As measured, LiMgN (alloy, Fm-3m) has a band gap of 3.2 eV (photoacoustic spectroscopy).
Q: What does r²SCAN+rVV10 give for LiMgN (P42/mmc)?
A: The calculated direct gap E_g^dir is 2.78 eV.

Task: estimate the HSEsol result for Cs2LaBr5 (Pnma).
Answer: calculated direct gap E_g^dir 5.43 eV, D_calc 4.41 g/cc and formation energy with respect to competing phases -20 meV atom⁻¹

Q: What does HSE06 hybrid DFT give for ordered CsHgI2.5Br0.5 (P1)?
A: The calculated direct gap E_g^dir is 3.05 eV.

Task: estimate the HSE06 hybrid DFT result for wolframite-type TaGaO4.
Answer: calculated direct gap E_g^dir 5.38 eV

Q: What does HSE06 hybrid DFT give for KSc2PS2 (R-3m)?
A: The calculated direct gap E_g^dir is 2.18 eV.

Task: estimate the HSE06 hybrid DFT result for AlNaK2P2 (Ibam).
Answer: calculated direct gap E_g^dir 2.77 eV

Q: What does HSE06 hybrid DFT give for cubic perovskite BeKF3?
A: The calculated direct gap E_g^dir is 10.76 eV.

Q: What does HSE06 hybrid DFT give for CuKF6 (R-3)?
A: The calculated direct gap E_g^dir is 2.83 eV.

Q: What does r2SCAN meta-GGA give for FeNaF3 (Cmcm)?
A: The calculated direct gap E_g^dir is 1.15 eV.

Q: What does r2SCAN meta-GGA give for IrCsF6 (I-4m2)?
A: The calculated direct gap E_g^dir is 0.59 eV.

Task: estimate the r²SCAN+rVV10 result for elpasolite Cs2KScCl6 (Fm-3m).
Answer: calculated direct gap E_g^dir 4.55 eV

Q: What does HSE06 hybrid DFT give for BS (C2/m)?
A: The calculated direct gap E_g^dir is 3.73 eV.

Q: What does HSE06 hybrid DFT give for PdKCsI6 (F-43m)?
A: The calculated direct gap E_g^dir is 0.72 eV.

In the lab, CsI (CsCl type, Pm-3m) shows a band gap of 6.1 eV. In the lab, CsI (Pm-3m) shows a density of 4.5 g/cm³ (undoped).
Task: estimate the HSE06 hybrid DFT result for CsI (P6_3/mmc).
Answer: calculated direct gap E_g^dir 4.82 eV and D_calc 3.61 g/cc

Task: estimate the HSE06 hybrid DFT result for Pt3Rb2Te4 (R-3m).
Answer: calculated direct gap E_g^dir 1.77 eV

Q: What does vdW-DF3-opt2 give for BiI2O6Cl (C2)?
A: The calculated direct gap E_g^dir is 2.74 eV.

Task: estimate the DFT (PBE) result for Tm2WO6 (P312) (remark: 4f levels left out).
Answer: calculated direct gap E_g^dir 3.09 eV

Task: estimate the HSE06 hybrid DFT result for Na3SbO4 (P2/c).
Answer: calculated direct gap E_g^dir 4.20 eV, D_calc 4.33 g/cc and formation energy with respect to competing phases -82 meV atom⁻¹

Q: What does r²SCANh give for RbAu3Se2 (P-3m1)?
A: The calculated direct gap E_g^dir is 2.84 eV and the D_calc is 7.67 g/cc.

Task: estimate the r2SCAN meta-GGA result for MnThNaH6 (F-43m).
Answer: calculated direct gap E_g^dir 1.92 eV

Task: estimate the r²SCAN+U+rVV10 result for VTcBr6 (P-31m).
Answer: calculated direct gap E_g^dir 0.59 eV

Measurements on TaLuO4 (phase not stated) find a density of 9.75 g/cm³.
Q: What does HSE06+D3 give for TaLuO4 (I4_1/a)?
A: The calculated direct gap E_g^dir is 6.24 eV, the D_calc is 10.03 g/cc and the formation energy with respect to competing phases is 19 meV atom⁻¹.

Q: What does HSE06 hybrid DFT give for CrCdKO3 (P3m1)?
A: The calculated direct gap E_g^dir is 3.22 eV.

Task: estimate the HSE06 hybrid DFT result for wolframite-type TaScO4 (P2/c).
Answer: calculated direct gap E_g^dir 5.84 eV, D_calc 6.91 g/cc and formation energy with respect to competing phases -68 meV atom⁻¹